Computed values

Task: estimate the PBE+D3(BJ) result for NaCu<sub>3</sub>O<sub>2</sub> (R-3m).
Answer: reciprocal of the direction-averaged inverse hole effective mass 0.782 m0

Q: What does r2SCAN, from the optical spectrum give for Th<sub>2</sub>Zn<sub>17</sub> (R-3m)?
A: The intraband plasma energy ħω_p is 3.96 eV.

Q: What does PBE0 give for wurtzite gallium monophosphide?
A: The calculated E<sub>g</sub>^dir is 2.908 eV.
Measurements on GaP (P63mc) find a band gap of 2.19 eV (nanostructure, film, 10 K, photoluminescence excitation).

Q: What does r²SCAN give for kesterite Cu2ZnSnSe4 (I-4)?
A: The compression modulus is 64 GPa.

Task: estimate the r²SCAN result for Ba<sub>2</sub>SrSi<sub>3</sub>O<sub>9</sub> (P-1).
Answer: density 4.29 g cm⁻³, decomposition energy ΔE<sub>d</sub> (compound minus competing phases) 11 meV/atom and atomization energy per atom 6.27 eV atom⁻¹

Task: estimate the r2SCAN+rVV10 result for PbSe (Cmcm).
Answer: exfoliation energy 28.9 meV/Å^2 and exfoliation energy excluding the vdW contribution 12.4 meV/Å^2

Task: estimate the GGA-PBEsol result for ordered K<sub>0.5</sub>Na<sub>0.5</sub>Cl (P4/mmm).
Answer: Voigt–Reuss–Hill shear modulus 11.77 GPa, modulus of elasticity (Hill average) 29.87 GPa, maximum zone-centre phonon frequency ω<sub>max</sub> of the modelled cell 202.0 cm⁻¹, alloy formation enthalpy from the Fm-3m parent compounds NaCl and KCl 42.35 meV/atom, Poisson's ratio (Voigt–Reuss–Hill average) 0.269 and longitudinal sound velocity v<sub>l</sub> (polycrystalline) 4.238 km/s

Q: What does GGA-PBE give for RbY2F7 (Fd-3m)?
A: The V/N is 17 Å^3/atom.

Task: estimate the r2SCAN+rVV10 result for LiCuCl<sub>2</sub> (C2/m).
Answer: density 3.16 g cm⁻³, decomposition energy ΔE<sub>d</sub> (compound minus competing phases) 76 meV/atom and atomization energy per atom 3.40 eV atom⁻¹

Task: estimate the r²SCAN result for AgTaS<sub>2</sub> (P6<sub>3</sub>/mmc).
Answer: formation energy per atom -0.9 eV atom⁻¹

Task: estimate the DD-r2SCANH with spin-orbit coupling result for Sr2LuAsO6 (C2/m).
Answer: DD-r²SCANH direct–fundamental gap difference E<sub>g</sub>,dir − E<sub>g</sub> 0.00 eV

Task: estimate the GGA-PBE result for AlB2-type plutonium diboride (P6/mmm).
Answer: formation energy per atom -0.4 eV atom⁻¹

Q: What does HSE06@PBE give for chalcopyrite lithium selenoindate (I-42d)?
A: The calculated maximum gap around the Fermi energy is 2.483 eV and the calculated electronic gap between occupied and empty levels is 2.483 eV.
As measured, LiInSe2 (Pna21) has a band gap of 2.86 eV.

Task: estimate the r2SCAN+rVV10 result for ZnGaAlTe4 (I-4).
Answer: density 5.30 g cm⁻³, decomposition energy ΔE<sub>d</sub> (compound minus competing phases) 8 meV/atom and atomization energy per atom 3.13 eV atom⁻¹

Task: estimate the rev-vdW-DF2 result for a 2D sheet of CoTe<sub>2</sub> (cobalt ditelluride) (2L, θ = 180°, Te atop Co).
Answer: N(E) within ~0.2 eV of E<sub>F</sub> 0.590 states/eV per atom

Task: estimate the GGA-PBEsol result for SnSi3O8 (Immm).
Answer: direction-averaged optical dielectric constant 3.732 and directionally averaged long-wavelength refractive index 1.932